With r²SCAN, we obtain for Ca4TaN4 [P-1] (at 300 K) an a-axis lattice thermal conductivity of 5.1 W/(m·K), a lattice thermal conductivity along the b axis of 4.9 W/(m·K) and a LTC along the c-axis of 4.6 W/(m·K).
With r2SCAN+rVV10, we obtain for chalcopyrite-ordered GaInAs2 a thermal pressure slope ∂Pth/∂T along a at 300 K of 1.2 MPa/K, a thermal pressure coefficient along the b axis at 300 K of 1.2 MPa/K and a thermal pressure slope ∂Pth/∂T along c at 300 K of 1.1 MPa/K.
With r²SCAN, we obtain for pyrite-type RhSe2 [Pa-3] a volume per atom of 18.4 Å³ per atom. Measurements on it find a volume of 17.84 Å³/atom (diffraction).
Calculations on AgMnP2O8 [#2] with r2SCAN+U yield an avg. Bader vol. (Ag) of 23.1 Å³, an avg. Bader vol. (Mn) of 6.5 Å³, an avg. Bader vol. (P) of 2.8 Å³ and an avg. Bader vol. (O) of 14.4 Å³.
Calculations on Al2ZnSeS3 [#1] (temp. 300 K) with r²SCAN yield a median mean free path Λ of thermal energy carriers of 150 nm, a median group speed of heat-conducting phonon modes of 3.1 km s⁻¹ and a median lifetime of heat-carrying phonons of 44 ps.
Calculations on BaCoGa6 [P4/mmm] with r²SCAN yield a logarithmic derivative of the magnetic moment with respect to volume of 1.25 and a bulk modulus of elasticity of 66.2 GPa.
With r2SCAN+rVV10, we obtain for Ga3ZnSb4 [#121] an interband contribution to ε2 at 3 eV of 10 and an interband contribution to ε2 at 5 eV of 11.
Calculations on tantalum trisulfide [#11] (temp. 300 K) with r2SCAN+rVV10 yield a median group speed of heat-carrying modes in the direction of poorest heat conduction of 1.3 km s⁻¹ and a median heat-carrier lifetime in the least thermally conductive direction of 87 ps.
Calculations on PtSr2 [#62] (compare: structure) with BEEF-vdW yield a formation energy calculated with the BEEF-vdW functional of -0.692 eV/atom, a formation energy uncertainty from the BEEF-vdW ensemble of 0.256 eV/atom, an ensemble spread of the energy difference from the lower-energy structure in the trial report of 38 meV per atom and a percentage of ensemble members favoring it over the trial's reported lower-energy structure of 35 %.
Calculations on RhCo2Sb3 [#193] with r2SCAN+rVV10 yield a largest site-resolved magnetic moment of 0.57 μB, a saturation magnetisation μ_0M_s of 0.00 T, an abs(P(EF)) of 0.00 % and a min(E_non-FM) − EFM of -47 meV per magnetic atom.
Calculations on PdPt5 [#65] (shear strain of +4.5% between the [001] and [100] directions) with r²SCAN yield a density of electronic states g(E) within roughly 0.2 eV on either side of the Fermi level of 1.648 states/eV per atom, a strain-induced change in total energy of 6.588 meV per atom and a tangential stress of 3.247 GPa.
Calculations on RhSF [#156] with r2SCAN+rVV10 and r2SCAN yield a Fröhlich α (electrons) of 0.903, an electron polaron binding energy Ep of 37 meV, a polaron mass for electrons of 1.9 m₀, a dimensionless Fröhlich hole–phonon coupling constant of 0.777, a binding energy of the hole polaron of 32 meV and a hole polaron effective mass of 1.3 m₀.
Calculations on a neutral Sb vacancy (site 2 of 3) in Ga3AlAsSb3 [P1] (32-atom cell, from the pure elements) with r2SCAN+SOC (remark: doubtful: it includes the strain energy of another functional's geometry) yield a ΔEf of 3.23 eV.
With r²SCAN, we obtain for In3Rh2 [#164] (under 4 GPa pressure) a frequency of the lowest Γ-point optical mode (negative values denote imaginary frequencies) of 109.7 cm⁻¹.
Calculations on 121Sb Mössbauer spectroscopy of Pb2KSbCl8 [#10] with r2SCAN+rVV10 yield a Sb isomer shift δ (vs. InSb) of -10.59 mm/s, a Sb quadrupole interaction eQV_zz of -0.73 mm/s, a principal component of the electric field gradient at the antimony site of 1.66 ×10²¹ V/m² and a ηQ(Sb) of 0.70.
Calculations on SnY4S2 [#63] with r2SCAN+rVV10 yield a real dielectric function ε1(633 nm) of 3.9 and an imaginary permittivity ε″ at 633 nm of 11.
Calculations on OsGdRa2O6 [#225] with r²SCAN yield a Weiss temperature of -118 K.
Calculations on NiRhCo4 [#187] with LDA yield a magnetization M of 1.22 μB per atom.
With r²SCAN, we obtain for the (110) surface of BaLa2Se4 [I-42d] a surface energy γ of 0.63 J m-2.
With r²SCAN, we obtain for Zn2PdLa8 [#12] an interband contribution to ε2 at 0.5 eV of 86, an interband contribution to ε2 at 0.75 eV of 65, an interband contribution to ε2 at 1 eV of 51, an interband contribution to ε2 at 1.25 eV of 43, an interband contribution to ε2 at 1.5 eV of 36 and an interband contribution to ε2 at 2 eV of 23.
Calculations on CaY2RhO6 [P21/c] with PBEsol+U yield a wavenumber of the highest-lying longitudinal polar phonon of 673 cm⁻¹.
With r2SCAN+rVV10, we obtain for the CdAs2 (100)/SiC2N4 (111) interface a shortest interatomic distance across the interface of 2.13 Å.
With r2SCAN+rVV10, we obtain for glassy Sb–Se–S (34 at.% Sb, 37 at.% Se and 29 at.% S) (remark: a learned potential made the glass; its conductivities tend to be high) an amorphous limit of thermal conductivity (Cahill–Pohl) at 300 K of 0.30 W/(m·K), a high-temperature k_min from the Cahill model of 0.31 W/(m·K), a longitudinal acoustic (LA) sound velocity vLA of 2.45 km s⁻¹ and a vT of 1.34 km s⁻¹.
Calculations on P42/n Zr3Ge(100) on Pnnm FeP2(101) with r2SCAN+rVV10 yield a shortest interatomic distance across the interface of 2.47 Å and a potential step due to the interface dipole of -1.25 eV.
Calculations on p-type carriers in Hg2GeSiAs4 [#82] with r2SCAN with spin–orbit coupling (remark: The undoped crystal's own electrons and holes change the coefficient by 10 μV/K or more up to 10¹⁹ per cm³ at 300 K, up to 10¹⁹ at 600 K and up to 10²⁰ at 900 K, and the second set's often at heavier doping and lower temperature too. Those values, of which some even have their sign reversed, hang on the gap, and on giving electrons and holes the same relaxation time. r2SCAN usually makes a gap too narrow) yield a S at carrier concentration 1e+18 cm⁻³ and T = 900 K of -39 uV/K, a S at carrier concentration 1e+19 cm⁻³ and T = 900 K of 36 uV/K, a S at carrier concentration 1e+20 cm⁻³ and T = 900 K of 207 uV/K and a S at carrier concentration 1e+21 cm⁻³ and T = 900 K of 107 uV/K.
Calculations on Ir2Ba2GeSi [#99] with r2SCAN+rVV10 yield a compression modulus of 36 GPa.
Calculations on double perovskite DyBa2SbO6 with r²SCAN yield an energy separation to the next conduction band at the CBM of 0.59 eV, a closest approach in energy of the top valence band to the next lower band around the VBM of 0.00 eV, a mh* along the lightest direction of 2.23 m₀, a largest principal effective mass of holes of 2.23 m₀, a magnitude of the exchange splitting of the valence band edge of 0.00 eV and an energy separation between the highest and second-highest valence bands at the VBM k-point of 0.00 eV.
With r2SCAN+rVV10, we obtain for Bi2CaBa2 [#72] an avg. Bader vol. (Ba) of 34.0 Å³, an avg. Bader vol. (Ca) of 16.6 Å³ and an avg. Bader vol. (Bi) of 66.0 Å³.
With r2SCAN shifted to the HSE06 gap, we obtain for HfAl2O5 [#63] a refractive index for 589 nm light polarised parallel to the a-axis of 1.81, a RI at 589 nm (along b) of 1.81 and a real part of the refractive index for E ∥ c at 589 nm of 1.84.
Calculations on LaPbRbBr6 [#163] with r2SCAN shifted to the HSE06 gap with spin–orbit coupling yield a photon energy at which the direct absorption coefficient reaches 1 μm⁻¹ of 4.72 eV, a theoretical excess of the optical onset over the energy gap of 0.01 eV, a photon energy at which the direct absorption coefficient reaches 10 μm⁻¹ of 4.72 eV, a direct absorption coefficient at 589 nm of 0.00 per μm and an ideal solar conversion efficiency of a 0.5 micron thick PV cell without phonon-assisted absorption of 0.0 %.
Calculations on RuTiBaO6 [#162] with r²SCAN yield a volume per atom of 14.8 Å³ per atom.
Calculations on Al3InN4 [#8] with r²SCAN yield a bandgap at 300 K computed with the r²SCAN functional of 2.35 eV.